Computed values

Al4BeS7 (No. 9) / r2SCAN / volume 20.4 A^3/atom
BiLaO2Se (No. 63) / r2SCAN / volume 19.5 A^3/atom
La5GeSi2 (I4/mcm) / r2SCAN / volume 28.5 A^3/atom
PdZrHf2 (No. 123) / r2SCAN / volume 20.2 A^3/atom
Rh2MnSeO8 (No. 10) / MACE-MPA-0 (machine-learned potential) (remark: doubtful) / volume 11.0 A^3/atom
Cd3SeTe2 (No. 71) / r2SCAN / volume 26.4 A^3/atom
V7Fe (I4/mmm) / r2SCAN / volume 12.7 A^3/atom
Th2Ni17-type Zn17Gd2 / r2SCAN / volume 15.6 A^3/atom; vs measured: Zn17Gd2 (R-3m): volume 16.19 Å³/atom (diffraction)